Crystal; Space group; Case; Functional; Volume [Å³ per atom]; measured
NbS; P-6m2, No. 187; under biaxial strain of -2% in the (10-10) plane; MS-B86bl; 15.1; unstrained NbS (P-6m2): volume = 15.55 Å³/atom (diffraction)
LaPt3Zn2; P6/mmm, No. 191; -; r2SCAN meta-GGA; 18.0; -
K4Cu3PdF12; Im-3m, No. 229; -; r2SCAN meta-GGA; 13.5; -
VCr7; I4/mmm, No. 139; external pressure of 6 GPa; r2SCAN meta-GGA; 11.3; -
Pd9In2Ga; P4/mmm, No. 123; -; r2SCAN meta-GGA; 15.6; -
Sc4HfRu; P4/mmm, No. 123; -; r2SCAN meta-GGA; 21.9; -
Rb2Ba3Ag18; R-3m; -; r2SCAN+rVV10; 24.4; -
Sr2Pd3Pt; R-3m, No. 166; -; r2SCAN meta-GGA; 20.1; -